Simulation summary

MgAgPdPt [#47] by SCAN -> density of states within about 0.2 eV of the Fermi energy 0.370 states/eV per atom, Fermi-surface average of vF 7.152 10⁵ m/s
Ce2PbCl2 [#164] by r2SCAN+rVV10 -> E_hull 22 meV per atom, cohesive energy per atom 4.66 eV per atom, theoretical density 6.18 g/cm³, spin-orbit-corrected formation energy per atom -1.794 eV per atom
tetragonal lead titanate [#99] by r2SCAN+rVV10 -> mean atomic volume 12.7 Å3/atom; vs observed: volume 12.67 Å³/atom (158 K, diffraction)
SmKF4 [#62] by r2SCAN meta-GGA -> √⟨u²⟩ per Cartesian component for K at 0 K 0.057 angstrom, √⟨u²⟩ per Cartesian component for Sm at 0 K 0.032 angstrom, √⟨u²⟩ per Cartesian component for F at 0 K 0.061 angstrom
SnLa6P2Te3 [#12] by r2SCAN+rVV10 -> zz component of the Sn electric-field-gradient tensor in its principal axis system 1.67 ×10²¹ V/m², EFG asymmetry parameter η at the Sn site 0.36, zz component of the P electric-field-gradient tensor in its principal axis system -0.51 ×10²¹ V/m², EFG asymmetry parameter η at the P site 0.77
AuCuTeSe3 [#11], n-type conduction by r2SCAN + spin-orbit coupling (remark: The undoped crystal's own electrons and holes change the coefficient by 10 μV/K or more up to 10¹⁹ per cm³ at 300 K, up to 10²⁰ at 600 K and up to 10²⁰ at 900 K, and the second set's often at heavier doping and lower temperature too. Those values hang on the gap, and on giving electrons and holes the same relaxation time. r2SCAN usually makes a gap too narrow. HSE06 gives these bands a gap of 0.37 eV) -> S at carrier concentration 1e+18 cm⁻³ and T = 900 K -25 μV K⁻¹, S at carrier concentration 1e+19 cm⁻³ and T = 900 K -38 μV K⁻¹, S at carrier concentration 1e+20 cm⁻³ and T = 900 K -116 μV K⁻¹
YIn2Sn [I-4m2] by r2SCAN meta-GGA -> first-neighbor distance r(In–Sn) 3.16 angstrom, first-neighbor distance r(Y–In) 3.16 angstrom
Cu7Ni2 [#162], (10-10) slab, film thickness 3.7 Å by DFT (PBEsol) -> density of states within about 0.2 eV of the Fermi energy 0.577 states/eV per atom, spin polarisation of the electronic states near the Fermi level -31.39 %, largest atomic spin magnetic moment 0.488 μB
Rb2CdUSe4 [P2/m] by r2SCAN+rVV10 -> E_hull 22 meV per atom, cohesive energy per atom 3.82 eV per atom, theoretical density 5.80 g/cm³
Pd7Ca3C2 [#166] by r2SCAN meta-GGA -> ΔHf -0.30 eV per atom
rutile SnO2 [P42/mnm], Al on Sn's site next to a vacancy of O by HSE06 hybrid DFT -> double donor level (+2/+1) above Ev 0.07 eV, double donor level (+2/+1) below Ec 2.77 eV
amorphous Hf74Si26 oxynitride with 43% N by r2SCAN+rVV10 (remark: a learned potential made the glass) -> harmonic phonon specific heat at 100 K 0.117 J g⁻¹ K⁻¹, harmonic phonon specific heat at 150 K 0.173 J g⁻¹ K⁻¹, harmonic phonon specific heat at 200 K 0.219 J g⁻¹ K⁻¹, harmonic phonon specific heat at 250 K 0.256 J g⁻¹ K⁻¹, harmonic phonon specific heat at 300 K 0.284 J g⁻¹ K⁻¹, harmonic phonon specific heat at 400 K 0.323 J g⁻¹ K⁻¹